## NiIn2S4 in Imma, at 300 K
r²SCAN results
cubic forces at classical thermal displacements percent of harmonic: 19
four phonon percent of heat carrying phonons scattering: 6
tunnelling percent of conductivity: 2

## KAg9Zn2 intermetallic in I41/amd, (301) surface plane
r²SCAN results
surface energy: 0.82 J/m²

## dysprosium cobalt indium germanide Dy7Co4InGe12 in P4/m
r²SCAN results
resistivity times mean free path along worst axis: 58.8 ×10⁻¹⁶ Ω m²

## TaCuZn2 intermetallic in P4mm
HSE results
formation energy: -0.02 eV per atom

## glassy 81.7ZnO-13Ga2O3-5.3In2O3 (mol%)
r2SCAN+rVV10 results
remark: a learned potential made the glass
harmonic heat capacity (500 K): 0.548 J/(g K)
harmonic heat capacity (600 K): 0.563 J/(g K)

## C3MoNbSi in P3m1, P3m1-ordered, unlike-pair fraction 43%
r²SCAN results
lattice constant a: 3.220 Å
lattice constant c: 16.65 Å
density: 5.619 g/cm³
mean distance to the nearest neighbour: 1.964 Å

## nickel palladium oxide NiPdO in P4/mmm
r²SCAN results
log moment slope with log volume: 0.76
hydrostatic bulk modulus: 166 GPa

## sinoite (N2OSi2), P_Si–H_i
r²SCAN results
remark: P_Si–H_i(+2) is lower with its parts further apart
transition level above valence band (+2/0): 1.89 eV

## Y5Ir2Sb in I4/mcm
r²SCAN results
interband ε2 (3 eV): 13
interband ε2 (5 eV): 7.5

## AsS2 in P21
r2SCAN+rVV10 and r2SCAN results
largest longitudinal e: 0.10 C/m²
largest longitudinal d: 2.2 pC/N
largest shear d: 3.2 pC/N
size of hydrostatic d: 1.8 pC/N
largest longitudinal g: 33.8 mV m/N
largest thickness coupling k2: 0.3 %

## LiCaMgSiN3 in C2/m
r2SCAN shifted to the HSE06 gap results
refractive index at long wavelengths: 2.04
electronic permittivity: 4.18
refractive index at 589 nm: 2.09
birefringence at long wavelengths: 0.040
birefringence at 589 nm: 0.051
Abbe number: 29

## ZrNbCo4 intermetallic in F-43m, (100) surface plane
r²SCAN results
surface energy: 2.55 J/m²

## lanthanum palladium gold germanide La2Pd4AuGe3 in P-4m2
r²SCAN results
electrons per atom (filled shells, Au 5d): 9.6
band centre from the Fermi level (filled shells, Au 5d): -4.70 eV
electrons per atom (filled shells, Ge 4s): 1.4
band centre from the Fermi level (filled shells, Ge 4s): -8.84 eV
electrons per atom (filled shells, Ge 4p): 2.9
band centre from the Fermi level (filled shells, Ge 4p): -3.05 eV

## NbVPt2 intermetallic in P4/mmm
r²SCAN results
unscreened plasma energy of free electrons: 5.90 eV
least unscreened plasma energy over polarisations: 5.74 eV
lowest plasmon: 13.20 eV
plasmonic quality −ε1/ε2 at 633 nm: 0.14
sunlight absorbed by an opaque piece: 37 %
daylight through a 10 nm film: 15 %

## Cu3Al intermetallic in Pmmm
r²SCAN results
remark: metallic, and in good metals electrons carry most of the heat
bulk over shear modulus: 3.59
longitudinal sound speed: 5.25 km/s
transverse sound speed: 2.37 km/s
mean sound speed: 2.67 km/s
Debye temperature: 346 K
minimum lattice thermal conductivity: 1.1 W/(m K)

## interface between Rh (111) and TaN (10−10) (tungsten carbide structure)
r2SCAN+rVV10 results
spacing: 2.02 Å

## AsCdPSn in I212121, point defect Al_Sn, under the most favorable growth conditions for the defect
r2SCAN+rVV10 with HSE06 band edges results
formation energy with Fermi level in mid gap: 0.53 eV

## barium copper antimonide BaCuSb in P-6m2
PET-OMAD-S (machine-learned potential) results
elastic constant C44: 22.64 GPa
Poisson's ratio (Hill average): 0.248
longitudinal speed of sound in a polycrystal: 3.635 km/s
transverse speed of sound in a polycrystal: 2.105 km/s
elastic Debye temperature: 228.5 K

## hexagonal close-packed Os
BEEF-vdW results
isotropic shear modulus: 257 GPa
isotropic Young's modulus: 631 GPa
isotropic Poisson's ratio: 0.227
elastic constant C11: 716 GPa
elastic constant C12: 212 GPa
elastic constant C13: 204 GPa
lab value: shear modulus 275.2 GPa (single crystal, Hill average of measured single-crystal constants), Young's modulus 675.2 GPa (single crystal, Hill average of measured single-crystal constants), Poisson's ratio 0.227 (single crystal, Hill average of measured single-crystal constants), C11 749.5 GPa (single crystal, 300 K), C12 229.9 GPa (single crystal, 300 K), C13 217.8 GPa (single crystal, 300 K)

## FGdO3Te in P21/m
r²SCAN results
electrons per atom (filled shells, Te 5p): 1.9
band centre from the valence band top (filled shells, Te 5p): -3.90 eV
electrons per atom (filled shells, O 2p): 4.9
band centre from the valence band top (filled shells, O 2p): -2.27 eV
electrons per atom (filled shells, F 2p): 5.6
band centre from the valence band top (filled shells, F 2p): -3.47 eV

## zinc-blende InP, interstitial La (La_i) diffusion, triply positive
CCSD(T) embedded in RPA+ results
migration barrier (in all three dimensions): 0.94 eV

## Ca5Ag2Au in I4/mcm
r²SCAN results
field gradient Vzz (Ag): -5.08 ×10²¹ V/m²
field gradient's asymmetry (Ag): 0.20

## Zn3WN4 in Pmn21, at 300 K
r²SCAN results
frequency below which heat is carried (50%): 63 cm-1
frequency below which heat is carried (90%): 149 cm-1

## Ni7PtSn8 intermetallic in P-3m1, uniaxial [1-100] strain of -0.75%
r²SCAN results
density of states within about 0.4 eV of the Fermi level: 0.438 states/eV per atom
energy relative to the unstrained cell: 0.316 meV/atom
uniaxial stress, positive in tension: -0.827 GPa

## tetragonal SrTiO3 in I4/mcm, Mg on Ti's site next to a vacancy of Sr
r²SCAN results
remark: sensitive to the host's soft mode; the perfect host can distort, which the reference lacks; the host may rearrange around Mg_Ti–v_Sr(0); Mg_Ti–v_Sr(-4) may not be converged
transition level above valence band (0/-4): 0.08 eV

## strontium aluminum arsenide SrAl2As2 in P63/mmc
r²SCAN results
density: 3.91 g/cm³
energy above competing phases: 48 meV/atom
cohesive energy: 3.76 eV/atom

## calcite-type VBO3 in R-3c, start: r²SCAN
G0W0@r2SCAN results
splitting of the conduction edge between the spins by G0W0 from r2SCAN: 1.33 eV
splitting of the valence edge between the spins by G0W0 from r2SCAN: 2.98 eV

## glassy 61SiO2-21ZrO2-18GeO2 (mol%)
r²SCAN results
remark: a learned potential made the glass
static dielectric constant: 6.362

## Hg0.625Mg0.375S0.8125Se0.1875/Cd0.75Zn0.25Se heterostructure, pseudomorphic on ZnTe(001)
HSE06 with spin–orbit coupling results
electron barrier from the first layer into the second: 0.339 eV
hole barrier from the first layer into the second: -0.102 eV
calculated first layer's gap: 1.232 eV
calculated second layer's gap: 1.469 eV

## sodium scandium fluoride Na3ScF6 in P21/c, conduction electrons
r2SCAN with spin–orbit coupling results
remark: The electrons are so heavy that they may hop rather than move in bands, which the calculation assumes
Seebeck coefficient at 600 K (doping 1e+18 per cm³): -972 μV/K
Seebeck coefficient at 600 K (doping 1e+19 per cm³): -776 μV/K
Seebeck coefficient at 600 K (doping 1e+20 per cm³): -578 μV/K
Seebeck coefficient at 600 K (doping 1e+21 per cm³): -381 μV/K

## HgZnS2 in Pmn21, La on Hg's site
HSE results
transition level above valence band (+1/0): 1.48 eV
transition level below conduction band (+1/0): 0.01 eV

## F3K3O4Ti in Cmcm
r²SCAN results
elastic constant (C11): 67.9 GPa
elastic constant (C12): 16.7 GPa
elastic constant (C13): 29.9 GPa
elastic constant (C22): 67.9 GPa
elastic constant (C23): 23.6 GPa
elastic constant (C33): 89.8 GPa